Q: What does r²SCAN give for cubic Mg3TiCo2 [Fd-3m]?
A: The energy above hull is 93 meV/atom, the cohesive energy is 3.26 eV/atom, the states at Fermi level is 0.51 per eV per atom, the unenhanced Sommerfeld coefficient is 7.26 mJ/(mol K²) and the density is 4.09 g/cm³.

Q: What does r²SCAN give for orthorhombic Ag3Au2Zn2 [Immm]?
A: The energy above hull is 61 meV/atom, the cohesive energy is 2.71 eV/atom, the states at Fermi level is 0.31 per eV per atom, the unenhanced Sommerfeld coefficient is 5.11 mJ/(mol K²), the density is 12.06 g/cm³ and the formation energy with spin-orbit coupling is -0.087 eV/atom.

Task: estimate the r²SCAN result for monoclinic Sr2Ge2Si [C2/m].
Answer: energy above hull 55 meV/atom, cohesive energy 3.74 eV/atom, states at Fermi level 0.29 per eV per atom, unenhanced Sommerfeld coefficient 3.40 mJ/(mol K²) and density 4.43 g/cm³

Q: What does r²SCAN give for Pt6Zn2B [Fm-3m]?
A: The energy above hull is 0.0 meV/atom, the cohesive energy is 5.22 eV/atom, the states at Fermi level is 0.50 per eV per atom, the unenhanced Sommerfeld coefficient is 10.53 mJ/(mol K²), the density is 16.89 g/cm³ and the formation energy with spin-orbit coupling is -0.379 eV/atom.

Q: What does r²SCAN give for rhombohedral RuRh2Pd [R-3m]?
A: The energy above hull is 28 meV/atom, the cohesive energy is 5.30 eV/atom, the states at Fermi level is 0.94 per eV per atom, the unenhanced Sommerfeld coefficient is 8.88 mJ/(mol K²) and the density is 12.3 g/cm³.

Q: What does r²SCAN give for orthorhombic Nb4Al [Fmmm]?
A: The energy above hull is 84 meV/atom, the cohesive energy is 5.99 eV/atom, the states at Fermi level is 0.84 per eV per atom, the unenhanced Sommerfeld coefficient is 9.90 mJ/(mol K²) and the density is 7.54 g/cm³.

Q: What does r²SCAN give for rhombohedral ordered AgIn0.5Ga0.5 [R-3m]?
A: The energy above hull is 90 meV/atom, the cohesive energy is 2.70 eV/atom, the states at Fermi level is 0.33 per eV per atom, the unenhanced Sommerfeld coefficient is 1.58 mJ/(mol K²) and the density is 8.77 g/cm³.

Q: What does r²SCAN give for orthorhombic MoFeB [Pnma]?
A: The energy above hull is 44 meV/atom, the cohesive energy is 5.83 eV/atom, the states at Fermi level is 0.50 per eV per atom, the unenhanced Sommerfeld coefficient is 3.51 mJ/(mol K²) and the density is 8.57 g/cm³.

Task: estimate the r²SCAN result for tetragonal Lu3Ir2Hg [P4/mmm].
Answer: energy above hull 0.0 meV/atom, cohesive energy 5.49 eV/atom, states at Fermi level 0.42 per eV per atom, unenhanced Sommerfeld coefficient 6.00 mJ/(mol K²), density 15.17 g/cm³ and formation energy with spin-orbit coupling -0.884 eV/atom

Q: What does r²SCAN give for orthorhombic Mg5Bi [Pmmn]?
A: The energy above hull is 86 meV/atom, the cohesive energy is 1.86 eV/atom, the states at Fermi level is 0.41 per eV per atom, the unenhanced Sommerfeld coefficient is 5.76 mJ/(mol K²), the density is 3.85 g/cm³ and the formation energy with spin-orbit coupling is -0.033 eV/atom.

Task: estimate the r²SCAN result for orthorhombic Sc6Ge5 [Ibam].
Answer: energy above hull 34 meV/atom, cohesive energy 4.85 eV/atom, states at Fermi level 0.50 per eV per atom, unenhanced Sommerfeld coefficient 13.0 mJ/(mol K²) and density 4.85 g/cm³

Task: estimate the r²SCAN result for tetragonal TiCu4ZnAl2 [P4/mmm].
Answer: energy above hull 49 meV/atom, cohesive energy 3.84 eV/atom, states at Fermi level 0.39 per eV per atom, unenhanced Sommerfeld coefficient 7.44 mJ/(mol K²) and density 6.65 g/cm³

Q: What does r²SCAN give for orthorhombic Ta6Mo5Sn [Immm]?
A: The energy above hull is 22 meV/atom, the cohesive energy is 6.75 eV/atom, the states at Fermi level is 0.58 per eV per atom, the unenhanced Sommerfeld coefficient is 16.6 mJ/(mol K²), the density is 13.62 g/cm³ and the formation energy with spin-orbit coupling is -0.161 eV/atom.

Q: What does r²SCAN give for monoclinic Mg4Cu2Ga3 [C2/m]?
A: The energy above hull is 78 meV/atom, the cohesive energy is 2.69 eV/atom, the states at Fermi level is 0.28 per eV per atom, the unenhanced Sommerfeld coefficient is 6.03 mJ/(mol K²) and the density is 4.60 g/cm³.

Q: What does r²SCAN+rVV10 give for trigonal SnTe2 [P-3m1]?
A: The energy above hull is 50 meV/atom, the cohesive energy is 2.97 eV/atom, the states at Fermi level is 0.32 per eV per atom, the unenhanced Sommerfeld coefficient is 2.25 mJ/(mol K²), the density is 6.42 g/cm³ and the formation energy with spin-orbit coupling is -0.149 eV/atom.

Task: estimate the r²SCAN result for monoclinic LaYAu4 [C2/m].
Answer: energy above hull 40 meV/atom, cohesive energy 4.49 eV/atom, states at Fermi level 0.45 per eV per atom, unenhanced Sommerfeld coefficient 6.30 mJ/(mol K²), density 12.36 g/cm³ and formation energy with spin-orbit coupling -0.866 eV/atom

Task: estimate the r²SCAN+rVV10 result for monoclinic Sr6Pd2Cu [C2/m].
Answer: energy above hull 85 meV/atom, cohesive energy 2.97 eV/atom, states at Fermi level 0.55 per eV per atom, unenhanced Sommerfeld coefficient 11.70 mJ/(mol K²) and density 3.80 g/cm³

Task: estimate the r²SCAN result for TaCo2Ir [I-4m2].
Answer: energy above hull 53 meV/atom, cohesive energy 6.41 eV/atom, states at Fermi level 0.77 per eV per atom, unenhanced Sommerfeld coefficient 7.28 mJ/(mol K²), density 15.32 g/cm³ and formation energy with spin-orbit coupling -0.281 eV/atom

Q: What does r²SCAN give for orthorhombic CaAuGa [Imm2]?
A: The energy above hull is 0.0 meV/atom, the cohesive energy is 3.56 eV/atom, the states at Fermi level is 0.46 per eV per atom, the unenhanced Sommerfeld coefficient is 3.27 mJ/(mol K²), the density is 7.95 g/cm³ and the formation energy with spin-orbit coupling is -0.792 eV/atom.

Q: What does r²SCAN give for tetragonal CaMgAgSn2 [I-4m2]?
A: The energy above hull is 25 meV/atom, the cohesive energy is 3.03 eV/atom, the states at Fermi level is 0.21 per eV per atom, the unenhanced Sommerfeld coefficient is 2.45 mJ/(mol K²), the density is 5.38 g/cm³ and the formation energy with spin-orbit coupling is -0.395 eV/atom.

Q: What does r²SCAN give for hexagonal Gd3Pt5 [P-62m]?
A: The energy above hull is 0.0 meV/atom, the cohesive energy is 6.27 eV/atom, the states at Fermi level is 0.37 per eV per atom, the unenhanced Sommerfeld coefficient is 6.88 mJ/(mol K²), the density is 14.58 g/cm³ and the formation energy with spin-orbit coupling is -1.168 eV/atom.

Q: What does r²SCAN give for Sc4SiTe3 [I4/mmm]?
A: The energy above hull is 55 meV/atom, the cohesive energy is 4.64 eV/atom, the states at Fermi level is 0.47 per eV per atom, the unenhanced Sommerfeld coefficient is 8.88 mJ/(mol K²), the density is 5.02 g/cm³ and the formation energy with spin-orbit coupling is -1.179 eV/atom.

Q: What does r²SCAN+rVV10 give for tetragonal Tl2CaCuCl6 [P4/mmm]?
A: The energy above hull is 56 meV/atom, the cohesive energy is 3.42 eV/atom, the states at Fermi level is 0.08 per eV per atom, the unenhanced Sommerfeld coefficient is 1.8 mJ/(mol K²), the density is 4.61 g/cm³ and the formation energy with spin-orbit coupling is -1.493 eV/atom.

Task: estimate the r²SCAN+rVV10 result for tetragonal Ni5GeS2 [I4/mmm].
Answer: energy above hull 3 meV/atom, cohesive energy 4.73 eV/atom, states at Fermi level 0.40 per eV per atom, unenhanced Sommerfeld coefficient 7.52 mJ/(mol K²) and density 6.67 g/cm³

Task: estimate the r²SCAN result for ScPdCuSn [F-43m].
Answer: energy above hull 46 meV/atom, cohesive energy 4.45 eV/atom, states at Fermi level 0.34 per eV per atom, unenhanced Sommerfeld coefficient 3.24 mJ/(mol K²), density 8.20 g/cm³ and formation energy with spin-orbit coupling -0.623 eV/atom

Task: estimate the r²SCAN result for PtSbS [P213].
Answer: energy above hull 29 meV/atom, cohesive energy 4.19 eV/atom, states at Fermi level 0.42 per eV per atom, unenhanced Sommerfeld coefficient 2.97 mJ/(mol K²), density 9.52 g/cm³ and formation energy with spin-orbit coupling -0.436 eV/atom
In experiments on it, the Sommerfeld coefficient is 4.23 mJ/(mol K²) (from 2 to 4.5 K, from the heat capacity, on a polycrystal).

Task: estimate the r²SCAN result for tetragonal Pd5AuAs [P4/mmm].
Answer: energy above hull 15 meV/atom, cohesive energy 4.08 eV/atom, states at Fermi level 0.43 per eV per atom, unenhanced Sommerfeld coefficient 7.00 mJ/(mol K²), density 11.91 g/cm³ and formation energy with spin-orbit coupling -0.248 eV/atom

Q: What does r²SCAN give for tetragonal Sr2MgPd4Si3 [P-4m2]?
A: The energy above hull is 33 meV/atom, the cohesive energy is 4.30 eV/atom, the states at Fermi level is 0.52 per eV per atom, the unenhanced Sommerfeld coefficient is 12.3 mJ/(mol K²) and the density is 6.15 g/cm³.

Q: What does r²SCAN+rVV10 give for orthorhombic Ba2MgScSe5 [Cmc21]?
A: The energy above hull is 103 meV/atom, the cohesive energy is 4.53 eV/atom, the states at Fermi level is 0.68 per eV per atom, the unenhanced Sommerfeld coefficient is 14.40 mJ/(mol K²) and the density is 4.86 g/cm³.

Q: What does r²SCAN give for Ni2BeSi2 [P-3m1]?
A: The energy above hull is 0.0 meV/atom, the cohesive energy is 4.96 eV/atom, the states at Fermi level is 0.21 per eV per atom, the unenhanced Sommerfeld coefficient is 2.50 mJ/(mol K²) and the density is 5.41 g/cm³.

Q: What does r²SCAN give for tetragonal Ca2NiZn7 [P-4m2]?
A: The energy above hull is 80 meV/atom, the cohesive energy is 2.13 eV/atom, the states at Fermi level is 0.47 per eV per atom, the unenhanced Sommerfeld coefficient is 11.0 mJ/(mol K²) and the density is 5.55 g/cm³.

Q: What does r²SCAN give for orthorhombic AuZn2 [Pnma]?
A: The energy above hull is 0.0 meV/atom, the cohesive energy is 2.32 eV/atom, the states at Fermi level is 0.25 per eV per atom, the unenhanced Sommerfeld coefficient is 1.77 mJ/(mol K²), the density is 11.72 g/cm³ and the formation energy with spin-orbit coupling is -0.213 eV/atom.